YCo2B6 (Cmmm) by PBE => formation enthalpy -0.5 eV per atom
Li2RhAl (F-43m), on the lattice of Li2AgAl by PET-OMAD-S (machine-learned potential) => softest optical mode frequency at q = 0 (negative if unstable) 165.9 cm-1
Ge5SiAsP5 (Cm), free-standing 2D crystal, 1 layer by PBEsol+D3(BJ) => theoretical direct band gap 1.639 eV
L12 Ag3In, at 2.5 GPa by r2SCAN+D3(BJ) => average volume per atom 18 Å³ per atom; vs experimental value: Ag3In (Pm-3m) at ambient pressure: volume 17.79 Å³/atom (diffraction)
InP by PBEsol => average volume per atom 25 Å³ per atom; vs experimental value: volume 25.27 Å³/atom (diffraction)
SiGe (P-6m2), -3.6% biaxial strain in the (10-10) plane by GFN1-xTB (tight binding) => strain energy Es 28.66 meV/atom, mean in-plane stress σ∥ (positive = tensile) -5.512 GPa
CoTe2, free-standing 2D crystal, two layers, parallel, Te over a deeper Te by rev-vdW-DF2 => density of states within about 0.2 eV of the Fermi energy 0.575 states/eV per atom
AgBiS2 (R-3m) by PBE => CBM effective mass 0.27 m₀
TiBr2 (Fm-3m) by r2SCAN+rVV10 => net magnetic moment μ 0.7 Bohr magnetons per atom
Mg2Rh4TlPb (P4/mmm) by phonons alone in r2SCAN, at 300 K => r2SCAN electron mean free path at 300 K 49.1 nm
α-B, -3% biaxial strain in the (0001) plane by PBEsol => mh* (harmonic average over directions) 0.245 m₀, strain energy Es 27.33 meV/atom, mean in-plane stress σ∥ (positive = tensile) -20.15 GPa; vs experimental value: unstrained B (β-rhombohedral, R-3m): hole mass 1.8 m_e
half-Heusler LuNiSb (F-43m) by PBEsol => arithmetic mean of the Voigt and Reuss shear moduli 67.67 GPa, polycrystalline Young's modulus (Hill) 167.8 GPa, elastic constant C11 212.2 GPa, elastic constant C12 55.12 GPa, elastic constant C44 61.25 GPa
Ba4Cu2InVO10 (Fmm2) by r2SCAN => net magnetic moment μ 0.0 Bohr magnetons per atom
GaN by HSE06+D3(BJ) => theoretical direct band gap 3.241 eV; vs experimental value: band gap 3.4 eV (wurtzite, at Γ)
MnF3 (R-3) by PBE+U => formation enthalpy -2.8 eV per atom; vs experimental value: MnF3 (C2/c): formation enthalpy -261 kcal/mol (298.15 K)
α-BiB3O6 (C2) by r2SCAN+D4 => D_calc 5.09 g/cm^3; vs experimental value: density 4.9 g/cm³